{"compound": "BaCa2Sb2", "space_group": "P-3m1, No. 164", "system": "temp. 300 K", "method": "r2SCAN+rVV10", "lattice thermal conductivity [W m⁻¹ K⁻¹]": 3.4, "lattice thermal conductivity κl in the absence of isotopic disorder [W m⁻¹ K⁻¹]": 3.4, "lattice thermal conductivity including grain-boundary scattering (100 nm grains) [W m⁻¹ K⁻¹]": 2.3, "thermal diffusivity due to phonons [mm²/s]": 3.3, "constant-volume heat capacity [MJ/(m³ K)]": 1.04, "anharmonic phonon line width in % of frequency (heat-capacity-weighted average)": 1.2}
{"compound": "MgPuN2", "space_group": "C2/m, No. 12", "method": "r2SCAN shifted to the HSE06 gap", "static refractive index n(0)": 2.89, "electronic contribution to the dielectric constant": 8.37, "real part of the complex refractive index at 589 nm": 3.34, "Δn(λ → ∞)": 0.322, "birefringence (λ = 589 nm)": 0.864, "direct absorption edge (α = 1 μm⁻¹) [eV]": 1.96}
{"compound": "CsKGeSeS2", "space_group": "C2/m, No. 12", "method": "r2SCAN+rVV10", "Vzz at the Cs nucleus [×10²¹ V/m²]": 4.33, "cesium electric field gradient (EFG) asymmetry parameter": 0.09, "magnitude of e²qQ/h at the Cs site [MHz]": 0.359, "highest-frequency Cs NQR line [MHz]": 0.077, "Vzz at the K nucleus [×10²¹ V/m²]": 0.76, "potassium electric field gradient (EFG) asymmetry parameter": 0.49}
{"compound": "Ba2CdUS5", "space_group": "Cmc21, No. 36", "method": "r2SCAN+rVV10", "mean atoms-in-molecules (AIM) charge on Ba [e]": 1.49, "mean atoms-in-molecules (AIM) charge on Cd [e]": 0.86, "mean atoms-in-molecules (AIM) charge on U [e]": 2.10, "mean atoms-in-molecules (AIM) charge on S [e]": -1.19}
{"compound": "Hg2GeSiP4", "space_group": "I-4, No. 82", "method": "DFT-r2SCAN", "remark": "signs depend on the cell's orientation", "r63^ion [pm/V]": -1.11, "r41^ion [pm/V]": -0.17, "r51^ion [pm/V]": -0.09, "r13^ion [pm/V]": -0.19}
{"compound": "Mg3Ge2O5(OH)4", "space_group": "P31m, No. 157", "method": "r2SCAN+rVV10", "energy above the convex hull [meV atom⁻¹]": 0.0, "cohesive energy (E_coh) [eV atom⁻¹]": 4.75, "mass density [g/cm^3]": 3.26}
{"compound": "Rb2MgBr4", "space_group": "P21/m", "method": "r2SCAN+rVV10", "Vzz at the Mg nucleus [×10²¹ V/m²]": -0.33, "magnesium electric field gradient (EFG) asymmetry parameter": 0.03, "magnitude of e²qQ/h at the Mg site [MHz]": 1.60, "highest-frequency Mg NQR line [MHz]": 0.479}
{"compound": "α-LiSiON", "method": "DFT-r2SCAN", "nonpolar reference energy per atom above the polar state [meV atom⁻¹]": 185}
{"compound": "Bi3ScSe6", "space_group": "P21/m, No. 11", "method": "r2SCAN+rVV10", "bulk modulus B [GPa]": 40}
{"compound": "SrAgBi", "space_group": "P63mc, No. 186", "experimental value": "SrAgBi (P63/mmc): volume 29.10 Å³/atom (diffraction)", "method": "SevenNet-0 (machine-learned potential)", "average volume per atom [Å3/atom]": 30}
{"compound": "YMnRuC2", "space_group": "I-4m2, No. 119", "method": "DFT-r2SCAN", "Drude plasma energy ħΩ_p [eV]": 3.92, "root-mean-square Fermi velocity [×10⁵ m/s]": 4.24, "electrical resistivity times electron MFP [×10⁻¹⁶ Ω m²]": 15.1, "plasma frequency along the direction where it is lowest [eV]": 2.96, "maximum plasma frequency [eV]": 4.32, "ρ0λ along the best axis [×10⁻¹⁶ Ω m²]": 12.9}
{"compound": "La3LuBeS7", "space_group": "P63, No. 173", "method": "DFT-r2SCAN", "stiffness matrix element C11 [GPa]": 101, "stiffness matrix element C12 [GPa]": 32.4, "stiffness matrix element C13 [GPa]": 34.0, "stiffness matrix element C33 [GPa]": 82.0, "stiffness matrix element C44 [GPa]": 31.7}
{"compound": "BaVO2(AsO4)", "space_group": "P21/c, No. 14", "method": "DFT-r2SCAN", "bulk/shear modulus ratio": 2.09, "longitudinal elastic wave velocity (vl) [km s⁻¹]": 4.81, "shear wave velocity [km s⁻¹]": 2.60, "average speed of sound [km s⁻¹]": 2.90, "Debye temperature [K]": 354, "minimal lattice thermal conductivity (k_min) [W m⁻¹ K⁻¹]": 0.94}
{"compound": "Sr3CaCoO6", "space_group": "R-3c, No. 167", "method": "r2SCAN+U", "average volume of strontium atoms by Bader partitioning [Å^3]": 16.2, "average volume of calcium atoms by Bader partitioning [Å^3]": 11.7, "average volume of cobalt atoms by Bader partitioning [Å^3]": 7.0, "average volume of oxygen atoms by Bader partitioning [Å^3]": 13.9}
{"compound": "MgBe2Te3", "space_group": "Cc, No. 9", "method": "DFT-r2SCAN", "average volume per atom [Å3/atom]": 26}
{"compound": "Y2ZrGa9", "space_group": "P4/mmm, No. 123", "method": "DFT-r2SCAN", "Fermi-level density of states [per eV per atom]": 0.33}